Calculated properties

SrTaAsO6 (P312) was studied in r²SCAN, where its Cv (T = 50 K) equals 30.6 J/(mol K), its Cv (T = 100 K) equals 68.4 J/(mol K), its Cv (T = 200 K) equals 128.7 J/(mol K), its Cv (T = 298 K) equals 165.6 J/(mol K), its Cv (T = 600 K) equals 205.2 J/(mol K) and its Cv (T = 1000 K) equals 216.9 J/(mol K). Experiment gives Ca2Ge (P63mc) a volume of 31.39 Å³/atom (diffraction). Within PET-OMAD, anharmonic (SCPH), at 300 K, on a structure that the potential relaxed and DFT didn't, orthorhombic dicalcium germanide (Ca2Ge) (temperature: 300) is found to have an equilibrium volume at 300 K (SCPH, MLIP) of 27.30 A^3/atom and a vibrational entropy at 300 K from SCPH with a machine-learning potential of 109.8 J/(mol K).